Computed values

| compound | symmetry | lab value | theory | atomic volume [Å^3/atom] |
|---|---|---|---|---|
| Na<sub>2</sub>ZnSiSe<sub>4</sub> | I-4 | - | r²SCAN+rVV10 | 25.0 |
| CsBaBi | Pnma | - | PBE | 51.7 |
| L12 Pt<sub>3</sub>Sn | - | volume 16.00 Å³/atom (diffraction) | PBEsol | 16.1 |
| NaCuZrS<sub>3</sub> | Pnma | - | r2SCAN | 19.6 |
| B<sub>2</sub>PN | Pmc2<sub>1</sub> | - | GFN1-xTB (tight binding) | 8.8 |
| PbHg<sub>2</sub>I<sub>3</sub>Cl<sub>3</sub> | R3 | - | r²SCAN+rVV10 | 32.2 |
| Sc<sub>3</sub>Pt<sub>4</sub>In | R-3m | - | r2SCAN | 17.7 |
| ZrTiSi | R3m | - | r2SCAN | 19.6 |
| Sc<sub>2</sub>BiAs | R-3m | - | r²SCAN+rVV10 | 23.3 |
| LiBaGe<sub>2</sub> | Pnma | - | r2SCAN | 25.5 |
| LiMnZnSb2 | I212121 | - | r2SCAN | 24.1 |
| Li<sub>3</sub>MgH<sub>5</sub> | P4/mbm | - | r2SCAN | 9.9 |